FeTc2B2 [No. 127]; r2SCAN meta-GGA; largest local moment 2.85 μ_B; magnetization 0.00 T; abs(P(EF)) 0.0 %; ferromagnetic stabilization energy relative to the lowest competing magnetic order -78 meV per magnetic atom
Sc2ZrNi2 [R-3]; r2SCAN meta-GGA; calculated density 5.49 g/cm³; cohesive energy 4.94 eV atom⁻¹; total DOS at the Fermi energy 1.18 per eV per atom
MoTi4B2 [No. 65]; r2SCAN meta-GGA; calculated density 5.61 g/cm³; E_compound − E_competing phases 49 meV per atom; cohesive energy 5.75 eV atom⁻¹; total DOS at the Fermi energy 0.98 per eV per atom
CoBeAl [I4mm]; r2SCAN meta-GGA; calculated density 5.04 g/cm³; cohesive energy 4.36 eV atom⁻¹; total DOS at the Fermi energy 0.321 per eV per atom
Cu2O [Pn-3m], +0.5% biaxial strain in the (001) plane; PET-OMat-S (machine-learned potential); volume per atom 13.1 Å^3/atom; vs experiment: unstrained Cu2O (Pn-3m): volume 12.96 Å³/atom (diffraction)
sodium zinc antimonide [No. 129], at 2 GPa; DFT (PBEsol); volumetric strain -5.175 %
Hf3ZrO8 [P-4m2], at 6 GPa; PW91; calculated direct band gap 4.394 eV
NbBe7O9F [No. 3]; a learned potential, harmonic, on a structure that the potential relaxed and DFT didn't; minimum optical mode frequency at Γ from a machine-learning force field (MLFF, imaginary modes negative) 71 cm^-1; highest Γ-point phonon frequency without LO-TO splitting (machine-learning potential) 1082 cm^-1; MLIP-predicted frequency of the softest cell-doubling mode (negative for an unstable mode) 40 cm^-1; largest imaginary phonon frequency from a machine-learning potential (given as negative, 0 if none) 0 cm^-1; highest phonon frequency from a machine-learned interatomic potential 1137 cm^-1; MLIP-predicted mean phonon wavenumber 576 cm^-1